Simulation summary

| Formula | Space group | Case | Theory | Remark | Result | lab value |
|---|---|---|---|---|---|---|
| BiO9Pa2Rb3 | P-3m1 | - | DFT-r2SCAN | - | number of electrons in occupied 4p states per Rb atom 5.9; rubidium 4p band centre (filled states only, valence band top at zero) -8.63 eV; number of electrons in occupied 6s states per Bi atom 1.1; bismuth 6s band centre (filled states only, valence band top at zero) -8.45 eV; number of electrons in occupied 6p states per Bi atom 1.1; bismuth 6p band centre (filled states only, valence band top at zero) -3.74 eV | - |
| GaMn8Nb3 | P3m1 | - | DFT-r2SCAN | - | number of electrons in occupied 4d states per Nb atom 4.4; niobium 4d band centre (filled states only, Fermi level at zero) -2.13 eV; number of electrons in occupied 3d states per Mn atom 5.7; manganese 3d band centre (filled states only, Fermi level at zero) -2.84 eV; number of electrons in occupied 4s states per Ga atom 1.2; gallium 4s band centre (filled states only, Fermi level at zero) -7.12 eV | - |
| Ac3Cs4O8Y | R-3m | - | DFT-r2SCAN | - | in-plane (ab) hole effective mass 1.2 m0; c-axis hole effective mass 2.1 m0 | - |
| Ba7F34Fe6Mn | C2/m | - | r2SCAN+U | - | splitting between the top valence band and the next same-spin band 0.79 eV; absolute energy difference between the majority- and minority-spin VBMs 2.05 eV | - |
| As2Bi4Se3(0001) | P-3m1 | - | r2SCAN+rVV10 | - | valence band maximum below the vacuum level 5.9 eV | - |
| AgCoCuRu | Pmm2 | - | SevenNet-0 (machine-learned potential) | - | G_Hill 35.93 GPa; VRH Young's modulus 99.44 GPa; Voigt-Reuss-Hill Poisson ratio ν_VRH 0.384; longitudinal sound speed in the polycrystalline material 4.376 km/s; v_t (polycrystal) 1.901 km/s; elastic Debye temperature θ_D 266.2 K | - |
| film of monoclinic As2Te3 (001) on orthorhombic SrBi2Ta2O9 (100) | - | - | r2SCAN+rVV10 | - | work of separation per unit area 0.34 J/m^2; smallest cross-interface atomic separation 1.91 Å; interfacial dipole -0.70 eV | - |
| LaO6Ru2Sr(111) | Pmn2_1 | - | DFT-r2SCAN | - | surface energy per unit area 1.5 J/m^2 | - |
| film of body-centered tetragonal In (101) on cubic CdSe (110) | - | - | r2SCAN+rVV10 | this method failed a lab check: work of separation | work of separation per unit area 0.535 J/m^2 | - |
| sulvanite Cu3S4V | - | copper interstitial, growth conditions most conducive to defect formation | r2SCAN with HSE06 band edges | - | formation energy in the +1 charge state with the Fermi level at the valence band maximum -0.28 eV; formation energy in the 0 charge state with the Fermi level at the valence band maximum 1.12 eV | - |
| GaTeSe (Se fraction 0.5) | P6_3/mmc | substitutionally disordered alloy | r2SCAN+rVV10 | - | mean separation between nearest-neighbor gallium and tellurium atoms 2.65 Å; mean separation between nearest-neighbor gallium and selenium atoms 2.48 Å | - |
| AlBCu2S4 | I-4 | conduction electrons | HSE06 + spin-orbit coupling | - | peak τ-scaled power factor σS²/τ at room temperature under the constraint abs(S) ≥ 100 μV K⁻¹ 2.9 ×10¹⁰ W/(m K² s); peak τ-scaled power factor σS²/τ at 600 K under the constraint abs(S) ≥ 100 μV K⁻¹ 25 ×10¹⁰ W/(m K² s) | - |
| Ca6Bi2AsP | P21/c | Bi on As's site, in the growth that favours it most | r2SCAN+rVV10 with HSE06 band edges | - | formation energy (E_F = E_g/2) 0.77 eV | - |
| LaNi2P2 | P4/nmm | - | r2SCAN, quasi-harmonic to first order | - | r2SCAN-calculated average linear thermal expansivity at room temperature 13.7 ×10⁻⁶ K⁻¹; average linear thermal expansion coefficient from 300 to 1000 K calculated with r2SCAN 14.5 ×10⁻⁶ K⁻¹; Grüneisen γ (300 K, r²SCAN) 2.202; (∂P/∂T)_V at room temperature (r2SCAN) 5.47 MPa/K | - |
| Ga3O8ScZn2 | R-3m | same cell size and shape as Zn2Ga3AlO8 | B1WC | - | theoretical energy band gap 4.6 eV | - |
| FeSn | C2/m | - | DFT-r2SCAN | - | plasma energy 4.62 eV; RMS Fermi velocity 5.50 ×10⁵ m/s; interconnect figure of merit ρλ 14.9 ×10⁻¹⁶ Ω m²; lowest plasma frequency ω_p 3.74 eV; largest principal value of ω_p 5.34 eV; figure of merit ρλ along the optimal transport axis 11.3 ×10⁻¹⁶ Ω m² | FeSn (P6/mmm): plasma energy 2.38 eV (single crystal, along c) |
| rock-salt NaBr | Fm-3m | at 3 GPa | DFT-PBEsol | without LO-TO splitting | top zone-centre optical mode 176 cm-1 | NaBr (Fm-3m): highest zone-centre phonon 135 cm⁻¹ (film, far-infrared transmission) |
| CuHgO | P2_1/m | - | DFT-r2SCAN | - | formation enthalpy -0.3 eV/atom | - |
| antifluorite K2Te (110)/cubic KMnF3 (110) | - | - | r2SCAN+rVV10 with HSE06 band edges | - | valence-band edge of K2Te above that of KMnF3 1.41 eV; conduction-band edge of K2Te above that of KMnF3 -0.887 eV | - |
| Zr2Si | I4/mcm | dilute Cu solute | DFT-r2SCAN | it replaces Si; with a chemical potential of -2.48 eV for the replaced atom | enthalpy of solution from the pure element -0.03 eV | - |
| Al2MgS4 | R-3m | silicon-on-aluminum substitution | r2SCAN+rVV10 with HSE06 band edges | - | charge-state transition level (-/+) referenced to the VBM 1.84 eV; charge-state transition level (-/+) under the CBM 1.14 eV | - |
| BIN2Sr2 | P2_1/m | at 300 kelvin | DFT-r2SCAN | - | frequency below which phonons contribute 50% of κ_L in 100 nm grains 52 cm-1; frequency below which phonons contribute 90% of κ_L in 100 nm grains 152 cm-1 | - |
| BaBiMgF7 | P21/c | - | DFT-r2SCAN | - | E_above_hull 43 meV atom⁻¹; E_coh per atom 4.65 eV/atom; calculated density 5.71 g/cc; SOC-corrected formation energy -3.376 eV/atom | - |
| Co5CuTi4(110) | P4/mmm | 8.4 Å thick film | HSEsol | - | theoretical energy band gap 0.0 eV | - |